Compound & Symmetry & System & Method & Remark & Result & observed \\
\hline
SrCoTeO$_5$ & C2/c, No. 15 & - & r2SCAN+U & - & magnitude of C$_Q$(Co) 44.0 MHz; highest-frequency Co NQR line 9.38 MHz; EFG V$_{zz}$ (Te) 16.7 ×10²¹ V/m²; asymmetry parameter η of the Te EFG tensor 0.20 & - \\
LaIr2Sn2 & I4/mmm & - & DFT-HSE06 & - & K$_0$ 126 GPa & - \\
YScN2 & Pmmm & - & DFT-r2SCAN & - & K$_0$ 187 GPa & - \\
Ti(SO4)2 & R3 & - & DFT-r2SCAN & - & elastic stiffness C15 -0.7 GPa & - \\
Au$_3$NbSe$_3$Te & R3m, No. 160 & - & DFT-r2SCAN & - & V/N 28 Å³ per atom & - \\
YAl$_2$N$_3$ & Cmc2$_1$, No. 36 & (310) face & DFT-r2SCAN & - & surface energy σ 1.9 J m-2 & - \\
BaGe$_7$P$_{12}$ & R-3, No. 148 & - & SCAN+rVV10 & - & theoretical E$_{gap}$ 1.2 eV & band gap = 1.6 eV (powder, diffuse reflectance) \\
Ba2Ti11O24 & P1 & - & r2SCAN with spin–orbit coupling & - & VB spin splitting 1 meV; CB spin splitting 0.00 meV & - \\
InP/InAlAs (In content 56.25%) interface grown on InP(001) & - & - & HSE06 with spin–orbit coupling & - & CBO (In$_{0.5625}$Al$_{0.4375}$As − InP) 0.140 eV; VBO (InP − In$_{0.5625}$Al$_{0.4375}$As) -0.231 eV; theoretical band gap E$_g$ of InP 1.384 eV; theoretical band gap E$_g$ of In$_{0.5625}$Al$_{0.4375}$As 1.293 eV & - \\
CsCl-type strontium telluride & Pm-3m, No. 221 & under an applied pressure of 1 GPa & M06-SX & - & theoretical E$_{gap}$ 1.0 eV & SrTe (Fm-3m) at ambient pressure: smallest direct gap = 3.6 eV (optical spectroscopy) \\
LaCu$_4$P$_3$ & P4/nmm, No. 129 & neutral P vacancy, Wyckoff position 2c at (0.25, 0.25, 0.47), P-rich limit & DFT-r2SCAN & ends as Cu on P's site beside a vacancy of Cu & E$_{form}$ 1.7 eV & - \\
Ba$_2$AgCu & R3m, No. 160 & -1% biaxial strain parallel to (11-20) & DFT-r2SCAN & - & density of states within about 0.2 eV of the Fermi energy 0.687 states/eV per atom; average Fermi velocity 3.669 10⁵ m/s; strain-induced change in total energy 0.789 meV atom⁻¹; mean biaxial stress (tension positive) -0.319 GPa & - \\
copper uranate (CuUO$_4$) & P2$_1$/c, No. 14 & - & DFT-HSE06 & - & theoretical E$_{gap}$ 3.2 eV & - \\
WTi$_2$O$_6$ & P-31m, No. 162 & (10-10) face, 12.9 Å thick & HSEsol & - & max. atomic spin moment m$_s$ 0.690 Bohr magnetons & - \\
Rb$_3$CeP$_2$Se$_8$ & P2$_1$/c, No. 14 & - & DFT-HSE06 & - & theoretical E$_{gap}$ 2.4 eV & - \\
crystalline W$_3$Hf on an a-Al$_2$O$_3$ substrate, with 2 interfacial O atoms per nm² & - & - & DFT-r2SCAN & a learned potential made the glass & vacuum work function of the electrode cleaved from the insulator 4.518 eV; work of separation W$_{sep}$ without relaxation 2.872 J m-2 & - \\